{"compound": "WC-type molybdenum monophosphide", "method": "r2SCAN", "lowest ω_opt(Γ) (< 0 if imaginary) [1/cm]": 398.9}
{"compound": "tetragonal CaZnSbF", "space_group": "P4/nmm, no. 129", "method": "PBEsol", "mean atomic volume [Å^3/atom]": 19.3}
{"compound": "trigonal Ni2Ga3", "space_group": "P-3m1, no. 164", "system": "(0001) plane strained biaxially by -1%", "method": "PBEsol", "N(E) within ~0.2 eV of EF [states/eV per atom]": 0.272, "intraband plasma frequency ωp (isotropic average) [eV]": 5.506, "basal-plane Drude plasma energy ħω_p [eV]": 5.929, "c-axis Drude plasma frequency [eV]": 4.542, "orientation-averaged ρλ product [10⁻¹⁶ Ω m²]": 12.93, "ab-plane ρ × λ [10⁻¹⁶ Ω m²]": 11.33}
{"compound": "half-Heusler TiPtGe", "space_group": "F-43m", "method": "PBEsol", "remark": "without LO-TO splitting", "highest Γ-point phonon frequency [1/cm]": 248}
{"compound": "tetragonal Tl4CaTe3", "space_group": "I4/mcm, no. 140", "method": "r2SCAN+rVV10", "theoretical min. direct gap [eV]": 0.93}
{"compound": "hexagonal LaAuGe", "space_group": "P6_3mc, no. 186", "system": "(0001) plane strained biaxially by +1.5%", "method": "PBE", "mean atomic volume [Å^3/atom]": 24.6, "expt.": "unstrained LaAuGe (P63mc): volume 23.45 Å³/atom (diffraction)"}
{"compound": "tetragonal KFe2P2", "space_group": "I4/mmm, no. 139", "method": "r2SCAN", "D_calc [g cm⁻³]": 3.61, "decomposition energy (negative if stable) [meV/atom]": -58, "cohesive energy per atom [eV per atom]": 3.89}
{"compound": "ScNi3Ru3P4", "space_group": "P-6m2", "system": "(10-11) surface", "method": "RPBE", "Ead of C using RPBE [eV]": 2.18, "Ead of O using RPBE [eV]": -0.50, "RPBE adsorption energy difference E_ads(C) − E_ads(O) [eV]": 2.68}
{"compound": "rocksalt sodium fluoride", "space_group": "Fm-3m, no. 225", "system": "external pressure of 6 GPa", "method": "HSE06@PBE", "theoretical minimum direct energy gap [eV]": 9.120, "expt.": "NaF (Fm-3m) at ambient pressure: band gap 11.5 eV"}
{"compound": "SrNi2Ga5", "space_group": "Immm", "method": "r2SCAN", "D_calc [g cm⁻³]": 6.70, "decomposition energy (negative if stable) [meV/atom]": 29, "cohesive energy per atom [eV per atom]": 3.63, "electronic DOS g(EF) [per eV per atom]": 0.26}
{"compound": "CaHfF6", "space_group": "Fm-3m", "method": "r2SCAN", "D_calc [g cm⁻³]": 3.59, "decomposition energy (negative if stable) [meV/atom]": 26, "cohesive energy per atom [eV per atom]": 5.85}
{"compound": "cubic Co (cobalt metal)", "space_group": "Fm-3m, no. 225", "method": "SevenNet-0 (machine-learned potential)", "incompressibility [GPa]": 123, "expt.": "bulk modulus 182 GPa (300 K)"}
{"compound": "rhombohedral Ba3MnTc2O9", "space_group": "R-3m, no. 166", "system": "double counting: following, kelvin: 600", "method": "PBEsol+DMFT at 600 K, paramagnetic", "energy gap from paramagnetic DMFT [eV]": 0.5, "maximum persistent local moment μ_loc (one Cartesian component, paramagnetic DMFT) [μ_B]": 2.8, "largest instantaneous local magnetic moment along one axis from DMFT [μ_B]": 3.05}
{"compound": "(Ba, O) defect pair in the Ga18In18N36 layer (d = 10 nm)", "method": "VASP (HSE06 on PBE+U geometries)", "trap level above the valence band edge [eV]": 0.6823, "nonradiative electron capture barrier [eV]": 0.126, "log₁₀ η_IQE (J = 10 A/cm²) [%]": -2.29}
{"compound": "monoclinic LiMg3GaO5", "space_group": "Cm, no. 8", "method": "HSE06", "heat of formation [eV per atom]": -2.48}
{"compound": "rhombohedral EuHfN2", "space_group": "R-3m, no. 166", "method": "r2SCAN", "incompressibility [GPa]": 183}
{"compound": "hexagonal Li3Ir", "space_group": "P6/mmm, no. 191", "method": "r2SCAN", "mean atomic volume [Å^3/atom]": 13.5}
{"compound": "trigonal Au2In6Sn", "space_group": "P-3m1, no. 164", "method": "PBEsol", "heat of formation [eV per atom]": -0.15}
{"compound": "trigonal Ag2Al3", "space_group": "P-3m1, no. 164", "method": "r2SCAN", "heat of formation [eV per atom]": 0.05}
{"compound": "tetragonal LiNiS2", "space_group": "I-42d, no. 122", "method": "r2SCAN linear response, mean field", "mean-field Néel temperature T_N from linear-response theory [K]": 727}
{"compound": "tetragonal LiBeSb", "space_group": "P4/nmm, no. 129", "method": "PET-OMat-S (machine-learned potential)", "lowest ω_opt(Γ) (< 0 if imaginary) [1/cm]": 19.84}
{"compound": "hexagonal NiSb (nickel monoantimonide)", "space_group": "P6_3/mmc, no. 194", "system": "fixed NiAs cell", "method": "r2SCAN", "theoretical electronic band gap [eV]": 0.00}
{"compound": "cubic Fe3Si (triiron silicide)", "space_group": "Pm-3m, no. 221", "method": "r2SCAN", "theoretical electronic band gap [eV]": 0.00, "expt.": "Fe3Si (Fm-3m): band gap 0 eV (metallic, no gap)"}
{"compound": "hexagonal Sc2Os3Si", "space_group": "P6_3/mmc, no. 194", "method": "r2SCAN", "remark": "the magnetic order is undecided", "largest atomic magnetic moment [μ_B]": 0.47, "net magnetization [T]": 0.18, "absolute value of the spin polarization at EF [%]": 26, "ferromagnetic stabilization energy relative to the lowest competing magnetic order [meV per magnetic atom]": 3}
{"compound": "monoclinic K3InAl4Te8", "space_group": "Cc, no. 9", "method": "r2SCAN", "D_calc [g cm⁻³]": 3.96, "cohesive energy per atom [eV per atom]": 3.18}
{"compound": "orthorhombic CsZnPO4 (caesium zinc phosphate)", "space_group": "Pna2_1, no. 33", "method": "r2SCAN", "r2SCAN high-frequency relative permittivity": 2.59}
{"compound": "tetragonal NiZn3", "space_group": "P4/mmm, no. 123", "system": "fixed NiCu3 cell", "method": "LDA", "N(E) within ~0.2 eV of EF [states/eV per atom]": 0.374}
{"compound": "tetragonal BaPb3Se4", "space_group": "I4/mmm, no. 139", "method": "r2SCAN+rVV10", "heat of formation [eV per atom]": -1.08}
{"compound": "tetragonal Mn2ZnP2", "space_group": "P4_2/nmc, no. 137", "method": "r2SCAN linear response", "Weiss constant θ from linear-response Jij [K]": -2981}
{"compound": "anatase titania", "space_group": "I4_1/amd, no. 141", "system": "external pressure of 4.5 GPa", "method": "PBEsol", "lowest ω_opt(Γ) (< 0 if imaginary) [1/cm]": 149.8, "lattice thermal conductivity at 300 K, averaged over x, y and z [W m-1 K-1]": 10.76, "κL (⊥ c, 300 K) [W m-1 K-1]": 13.01, "lattice thermal conductivity in the c direction at 300 K [W m-1 K-1]": 6.260, "average κL at 300 K (isotopically pure) [W m-1 K-1]": 10.80, "expt.": "TiO2 (I41/amd): thermal conductivity 13.9 W/(m K) (film, 345 nm, in the basal plane, 295 K, beam-offset time-domain thermoreflectance), thermal conductivity 4.3 W/(m K) (film, 345 nm, along c, 295 K, time-domain thermoreflectance); TiO2 (anatase, I41/amd): thermal conductivity 5.7 W/(m K) (300 nm polycrystalline sputtered film, through-thickness, electrical conductivity below 3 S/m, pulsed light heating thermoreflectance)"}
{"compound": "tetragonal Al2BP3", "space_group": "I-4m2, no. 119", "method": "LDA", "theoretical minimum direct energy gap [eV]": 0.897}
{"compound": "tetragonal Lu2MnO2I4", "space_group": "P-4m2, no. 115", "method": "r2SCAN+rVV10", "D_calc [g cm⁻³]": 6.49, "decomposition energy (negative if stable) [meV/atom]": 37, "cohesive energy per atom [eV per atom]": 4.88}